Computed values

1. Ru: PBE0 c$_{33}$ 760 GPa, c$_{44}$ 229 GPa, c$_{66}$ 240 GPa; vs lab value: C33 = 626 GPa (single crystal, 295 K, picosecond acoustics), C44 = 189.2 GPa (hexagonal, single crystal, 293 K, ultrasonic), C66 = 187.4 GPa (hexagonal, single crystal, 298 K)
2. RhAl3 in P63/mmc: DFT (r2SCAN) c$_{33}$ 324.2 GPa, c$_{44}$ 58.29 GPa, Poisson's ratio ν$_H$ in the Hill approximation 0.300, isotropic aggregate V$_P$ 6.910 km s⁻¹, polycrystalline shear wave velocity 3.692 km s⁻¹, Debye temperature from elastic wave velocities 496.1 K
3. CsLiCdF$_6$ in P312, #149: DFT-PBEsol c$_{33}$ 33.11 GPa, c$_{44}$ 10.45 GPa, Poisson's ratio ν$_H$ in the Hill approximation 0.349, isotropic aggregate V$_P$ 3.008 km s⁻¹, polycrystalline shear wave velocity 1.449 km s⁻¹, Debye temperature from elastic wave velocities 185.0 K
4. 1T-TiSe$_2$: vdW-DF3-opt2 c$_{33}$ 48.2 GPa, c$_{44}$ 18.4 GPa, c$_{66}$ 44.4 GPa; vs lab value: C33 = 39 GPa, C44 = 14.3 GPa (trigonal, single crystal, inelastic neutron scattering), C66 = 39 GPa (trigonal, single crystal, inelastic neutron scattering)
5. akimotoite (MgSiO3) in R-3: r²SCAN0 c$_{33}$ 400 GPa, c$_{44}$ 117 GPa, c$_{66}$ 166 GPa; vs lab value: C33 = 382 GPa (ilmenite, single crystal), C44 = 106 GPa (ilmenite, single crystal), C66 = 152 GPa (ilmenite, single crystal)
6. Hf$_2$Sn$_2$C$_3$O in R$\bar{3}$m, #166, at 15 GPa: DFT-PBEsol c$_{33}$ 388.8 GPa, c$_{44}$ 82.61 GPa, Poisson's ratio ν$_H$ in the Hill approximation 0.291, isotropic aggregate V$_P$ 6.059 km s⁻¹, polycrystalline shear wave velocity 3.290 km s⁻¹, Debye temperature from elastic wave velocities 475.7 K
7. MgCdS2 in P4/mmm, on the lattice of MgCdSe2: hybrid DFT (HSE06) c$_{33}$ 59.17 GPa, c$_{44}$ 40.14 GPa, Poisson's ratio ν$_H$ in the Hill approximation 0.248, isotropic aggregate V$_P$ 4.473 km s⁻¹, polycrystalline shear wave velocity 2.590 km s⁻¹, Debye temperature from elastic wave velocities 306.0 K
8. La$_2$Rh$_3$Zn in R$\bar{3}$m, #166: hybrid DFT (HSE06) c$_{33}$ 228.6 GPa, c$_{44}$ 22.86 GPa, Poisson's ratio ν$_H$ in the Hill approximation 0.353, isotropic aggregate V$_P$ 4.089 km s⁻¹, polycrystalline shear wave velocity 1.946 km s⁻¹, Debye temperature from elastic wave velocities 244.6 K
9. TaB$_2$ in P6$_3$/mmc, #194: DFT-PBEsol c$_{33}$ 666.1 GPa, c$_{44}$ 263.0 GPa, Poisson's ratio ν$_H$ in the Hill approximation 0.178, isotropic aggregate V$_P$ 7.307 km s⁻¹, polycrystalline shear wave velocity 4.572 km s⁻¹, Debye temperature from elastic wave velocities 704.7 K; vs lab value: TaB2 (P6/mmm): Debye temperature = 545 K
10. CrZrAs$_2$ in P$\bar{3}$m1, #164: DFT-PBEsol c$_{33}$ 203.7 GPa, c$_{44}$ 121.7 GPa, highest zone-center phonon frequency of the computed cell 270.1 cm⁻¹, largest single-site spin moment (m$_{max}$) 2.583 Bohr magnetons, Poisson's ratio ν$_H$ in the Hill approximation 0.257, isotropic aggregate V$_P$ 5.612 km s⁻¹
11. RbMgSbCl$_6$ in P312, #149: DFT-PBEsol c$_{33}$ 14.78 GPa, c$_{44}$ 6.50 GPa, Poisson's ratio ν$_H$ in the Hill approximation 0.334, isotropic aggregate V$_P$ 2.983 km s⁻¹, polycrystalline shear wave velocity 1.490 km s⁻¹, Debye temperature from elastic wave velocities 158.1 K
12. ZrSc7Sn4 in I-42m: DFT-PBEsol c$_{33}$ 172.1 GPa, c$_{44}$ 32.95 GPa, Poisson's ratio ν$_H$ in the Hill approximation 0.289, isotropic aggregate V$_P$ 4.842 km s⁻¹, polycrystalline shear wave velocity 2.638 km s⁻¹, Debye temperature from elastic wave velocities 308.2 K
13. Zr2Ge in I4/mcm: hybrid DFT (HSE06) c$_{33}$ 257.2 GPa, c$_{44}$ 113.0 GPa, Poisson's ratio ν$_H$ in the Hill approximation 0.200, isotropic aggregate V$_P$ 6.053 km s⁻¹, polycrystalline shear wave velocity 3.705 km s⁻¹, Debye temperature from elastic wave velocities 449.5 K
14. YAlO$_3$ perovskite: HSEsol c$_{33}$ 401 GPa, c$_{44}$ 151 GPa, c$_{66}$ 176 GPa
15. Sc$_2$Ag$_2$Cu$_2$InSn in P$\bar{4}$m2, #115: DFT (r2SCAN) c$_{33}$ 125.3 GPa, c$_{44}$ 61.65 GPa, Poisson's ratio ν$_H$ in the Hill approximation 0.349, isotropic aggregate V$_P$ 4.352 km s⁻¹
16. Mo$_3$PtS$_7$Te in P3m1, #156: HSE06+D3(BJ) c$_{33}$ 74.62 GPa, c$_{44}$ 25.86 GPa, Poisson's ratio ν$_H$ in the Hill approximation 0.234